| Formula | Space group | Case | Theory | Result | lab value |
|---|---|---|---|---|---|
| tetragonal Os4CaB4 | P4_2/n | - | PBE | average volume per atom 13 Å3/atom | - |
| YMgAl | R-3m | - | r2SCAN | crystal density 3.41 g/cc; crystal binding energy relative to isolated atoms 3.47 eV atom⁻¹; density of states at the Fermi energy 0.658 per eV per atom | - |
| triclinic ordered ThBr0.5Cl3.5 | P1 | - | HSE06 | calculated minimum direct energy gap 5.14 eV | - |
| zinc-blende AlAs | F-43m | - | PET-OMAD-S (machine-learned potential) | bulk elastic modulus 67 GPa | bulk modulus 74 GPa (zincblende) |
| tetragonal TiSiC2 | P-4m2 | ε_biax = -3% in the (110) plane | PBEsol | unit cell dimension a 3.178 Å; c 8.951 Å; crystal density 3.679 g/cc; nearest-neighbor distance averaged over all atoms 1.922 Å; minimum first-shell distance around Si 1.883 Å; longest Si–neighbour distance in the first coordination sphere 1.909 Å | - |
| cubic BeNiLiSi | F-43m | - | r2SCAN | formation energy -0.3 eV atom⁻¹ | - |
| Al10Ga26N36:C | - | - | HSE06 with charge correction, and PBE+U band edges corrected to HSE06 | Et − Ev 1.157 eV; optical emission energy Eem 2.25 eV | - |
| cubic ScF3 (scandium fluoride) | Pm-3m | temperature: 300 | Boltzmann equation in PET-OMat (on a structure that the potential relaxed and DFT didn't) | mean lattice thermal conductivity κL at room temperature (BTE, machine learning potential) 4.90 W/mK; lattice thermal conductivity along the most conductive direction at room temperature from the Boltzmann transport equation with a machine-learned potential 4.90 W/mK; LTC in the most thermally resistive direction at room temperature from the phonon Boltzmann equation with MLIP force constants 4.90 W/mK; MLIP-based Boltzmann-transport lattice thermal conductivity anisotropy (highest/lowest direction) at room temperature 1.00; isotopically pure mean κL at room temperature (MLIP, BTE) 4.90 W/mK; phonon ⟨Γ/ω⟩ at room temperature (MLIP, BTE) 7.5 % | thermal conductivity 9.6 W/(m K) (single crystal, 300 K, absolute steady-state axial heat flow) |